{"formula": "HfPd2Al5", "sg": "I4/mmm", "xc": "DFT (r2SCAN)", "volume per atom [A^3/atom]": 15.6}
{"formula": "C15 Laves phase BaPt2", "xc": "DFT (r2SCAN)", "dip position in the reflection spectrum [nm]": 420, "dip reflectivity R_dip [%]": 36}
{"formula": "MgMnN2", "sg": "#166", "xc": "DFT (r2SCAN)", "n-type DOS effective mass [m₀]": 4.1, "effective conduction band density of states (300 K) [per cm³]": 2e+20, "CB1–CB2 separation within the CBM spin channel [eV]": 0.11, "hole effective mass m_h* [m₀]": 1.2, "hole density-of-states effective mass [m₀]": 1.6, "effective density of states at the valence band edge at 300 K [per cm³]": 5.3e+19}
{"formula": "Zn2GeS4", "sg": "I-42m", "xc": "DFT (r2SCAN)", "volumetric mass density [g/cm³]": 3.70, "decomposition energy (negative if stable) [meV/atom]": 7, "crystal binding energy relative to isolated atoms [eV/atom]": 3.39}
{"formula": "ErS2", "sg": "#14", "xc": "DFT (r2SCAN)", "Er phonon band center [cm-1]": 101, "S phonon band center [cm-1]": 246}
{"formula": "NbFe4In", "sg": "#216", "xc": "DFT (r2SCAN)", "number of 4d electrons per niobium atom in filled states": 4.4, "band center ε_4d − E_F of occupied Nb states [eV]": -2.59, "number of 3d electrons per iron atom in filled states": 6.8, "band center ε_3d − E_F of occupied Fe states [eV]": -2.54, "number of 5s electrons per indium atom in filled states": 1.2, "band center ε_5s − E_F of occupied In states [eV]": -7.00}
{"formula": "Li3Mn3RhS8", "sg": "#166", "xc": "DFT (r2SCAN)", "Rh–S nearest-neighbor distance [Å]": 2.38, "Mn–S nearest-neighbor distance [Å]": 2.42, "Li–S nearest-neighbor distance [Å]": 2.61}
{"formula": "NdFe4Sb12 skutterudite", "xc": "DFT (r2SCAN)", "bulk modulus B_0 [GPa]": 76}
{"formula": "Sr2GdRuO6", "sg": "#87", "xc": "DFT (r2SCAN)", "number of 2p electrons per oxygen atom in filled states": 5.0, "centre of gravity of the occupied O 2p states with respect to the top of the valence band [eV]": -2.62}
{"formula": "LaScNi2Al2", "sg": "#164", "xc": "hybrid DFT (HSE06)", "lowest Γ-point phonon frequency excluding acoustic modes (imaginary reported as negative) [cm-1]": 58.83}
{"formula": "K2Mg2SbBi", "sg": "#99", "xc": "DFT (r2SCAN)", "elastic-constant Debye temperature T_D [K]": 205.5}
{"formula": "MgPSeS2", "sg": "#12", "case": "at 600 K", "xc": "r2SCAN+rVV10", "median group velocity of heat-carrying phonons along the direction of lowest thermal conductivity [km s⁻¹]": 1.8, "median lifetime of heat-carrying phonons along the direction of lowest thermal conductivity [ps]": 16}
{"formula": "C4SBr4", "sg": "#7", "experiment": "C4SBr4 (Pca21): volume = 23.19 Å³/atom (200 K, diffraction)", "xc": "r2SCAN+rVV10", "volume per atom [A^3/atom]": 22.0}
{"formula": "SmCuCd", "sg": "#189", "xc": "DFT (r2SCAN)", "N(E_F) [per eV per atom]": 0.73}
{"formula": "Sr3In2", "sg": "#15", "xc": "DFT (r2SCAN)", "σ_abs/V for a small spherical nanoparticle in water at λ = 400–700 nm [μm²/μm³]": 33, "σ_abs/V for a small spherical nanoparticle in water at λ = 700–1350 nm [μm²/μm³]": 6.5}
{"formula": "GdMg2", "sg": "Fd-3m", "case": "neutral Mg vacancy, Mg-rich", "xc": "DFT (r2SCAN)", "formation energy without structural relaxation [eV]": 1.29, "total magnetic moment change ΔM [μB]": 0.5}
{"formula": "SmTiO3", "sg": "#62", "case": "at 600 K", "xc": "r2SCAN+U", "cubic anharmonic force as a percentage of the harmonic force at classical thermal displacements": 20, "percentage contribution of four-phonon processes to the scattering of heat-carrying phonons": 8, "percentage contribution of tunneling to thermal conductivity": 21}
{"formula": "BaAg2BiSb", "sg": "P4/nmm", "xc": "r2SCAN+rVV10", "principal EFG component V_zz at the Ba site [×10²¹ V/m²]": 3.33, "barium electric field gradient (EFG) asymmetry parameter": 0.00, "Ba NQCC (absolute value) [MHz]": 19.0, "frequency of the uppermost Ba NQR line [MHz]": 9.51, "principal EFG component V_zz at the Bi site [×10²¹ V/m²]": -61.1, "bismuth electric field gradient (EFG) asymmetry parameter": 0.00}
{"formula": "TlMnSbCl6", "sg": "P312", "xc": "r2SCAN+U+rVV10 shifted to the HSE06 gap", "direct-transition absorption onset at α = 1 × 10⁴ cm⁻¹ [eV]": 3.95, "computed optical absorption onset relative to E_g [eV]": 0.14, "direct-transition absorption onset at α = 10 × 10⁴ cm⁻¹ [eV]": 4.07, "direct absorption coefficient at 589 nm [per μm]": 0.00, "ideal PCE at 0.5 μm absorber thickness (direct transitions only) [%]": 0.0}
{"formula": "YScZn4", "sg": "#191", "xc": "DFT (r2SCAN)", "spectral extent of optical hyperbolicity [eV]": 0.00, "average interband ε₂ between 800 and 2500 nm": 35}
{"formula": "Mn3FeB4", "sg": "#6", "xc": "PET-OMat-S (machine-learned potential)", "bulk modulus B_0 [GPa]": 235}
{"formula": "MnTiO3 (manganese(II) titanate)", "sg": "#63", "experiment": "MnTiO3 (I, R-3): Curie-Weiss temperature = -219 K (magnetic susceptibility); MnTiO3 (R-3): highest magnon energy = 10.7 meV (at 2 K, by inelastic neutron scattering); MnTiO3 (ilmenite, R-3): Néel temperature = 61.5 K (single crystal, impure Bridgman crystal, from Brillouin fit to resonance data, antiferromagnetic resonance)", "xc": "r2SCAN+U", "antiferromagnetic transition temperature [K]": 19, "magnetic ordering temperature in the mean-field approximation [K]": 29, "θ_CW [K]": -27, "spin wave (SW) bandwidth W_SW [meV]": 3.2, "max. magnon speed [km s⁻¹]": 1.2, "spin-wave velocity along the slowest direction [km s⁻¹]": 0.88}
{"formula": "CaMgCu2Si2", "sg": "P-3m1", "xc": "DFT (r2SCAN)", "number of 3d electrons per copper atom in filled states": 9.7, "band center ε_3d − E_F of occupied Cu states [eV]": -3.71, "number of 3p electrons per silicon atom in filled states": 3.8, "band center ε_3p − E_F of occupied Si states [eV]": -2.89}
{"formula": "RbKAuAs", "sg": "#40", "xc": "r2SCAN+rVV10", "number of 4s electrons per arsenic atom in filled states": 1.8, "centre of gravity of the occupied As 4s states with respect to the top of the valence band [eV]": -9.94, "number of 4p electrons per arsenic atom in filled states": 4.4, "centre of gravity of the occupied As 4p states with respect to the top of the valence band [eV]": -1.60}